With r2SCAN+U+rVV10, we obtain for C4H6MnO5 (Pna21) a total magnetic moment per atom of 0.00 μ_B/atom.

Calculations on NaCrTe<sub>2</sub> (#164) with r²SCAN (remark: the magnetic order is undecided) yield a total magnetic moment per atom of 0.00 μ_B/atom. Experimentally, NaCrTe2 (P-3m1) has a saturation moment per atom of 0.65 μB (single crystal, in a saturating field, 2 K, SQUID magnetometry).

With WC, we obtain for RbBiV<sub>2</sub>O<sub>6</sub> (#121) a total magnetic moment per atom of 0.07 μ_B/atom.

With r²SCAN, we obtain for HgZn<sub>2</sub>Be<sub>3</sub>Te<sub>6</sub> (#26) a total magnetic moment per atom of 0.00 μ_B/atom.

With r2SCAN+rVV10, we obtain for Bi2MnSe4 (C2/m) a total magnetic moment per atom of 0.00 μ_B/atom.

With r2SCAN+rVV10, we obtain for TiAuP (#12) a total magnetic moment per atom of 0.00 μ_B/atom.

Calculations on rhombohedral lanthanum iron oxide (#167) with vdW-DF-C09 yield a total magnetic moment per atom of 0.72 μ_B/atom. Experimentally, LaFeO3 (orthorhombic perovskite, Pnma) has a saturation moment per atom of 0.0088 μB (single crystal, in a saturating field, weak ferromagnetic moment of canted antiferromagnet).

With r²SCAN, we obtain for Th5Pb3B (P63/mcm) a total magnetic moment per atom of 0.00 μ_B/atom.

With r²SCAN, we obtain for Y6NiSe5 (C2/m) a total magnetic moment per atom of 0.00 μ_B/atom.

Calculations on Ag<sub>2</sub>TiInO<sub>4</sub> (#12) with GGA-PBEsol (remark: not the ground state) yield a total magnetic moment per atom of 0.00 μ_B/atom.

Calculations on CrFe<sub>4</sub>Pd (#216) with HSE06 yield a total magnetic moment per atom of 2.72 μ_B/atom.

Calculations on CoPtNi<sub>3</sub> (#160) with r²SCAN yield a total magnetic moment per atom of 0.87 μ_B/atom.

With r2SCAN+U, we obtain for Na<sub>2</sub>TlMoF<sub>6</sub> (#14) a total magnetic moment per atom of 0.30 μ_B/atom.

With r2SCAN+rVV10, we obtain for KNO<sub>3</sub> (nitrate of potash) (#212) a total magnetic moment per atom of 0.00 μ_B/atom.

Calculations on Cu<sub>3</sub>(TeO<sub>3</sub>)Cl<sub>3</sub> (#2) with r²SCAN yield a total magnetic moment per atom of 0.00 μ_B/atom.

Calculations on Na<sub>6</sub>TiBr<sub>8</sub> (#166) with r2SCAN+U+rVV10 yield a total magnetic moment per atom of 0.13 μ_B/atom.